The electron affinity is 14 kJ/mol for barium, 54 kJ/mol for lanthanum, 58 kJ/mol for cerium and 11 kJ/mol for praseodymium.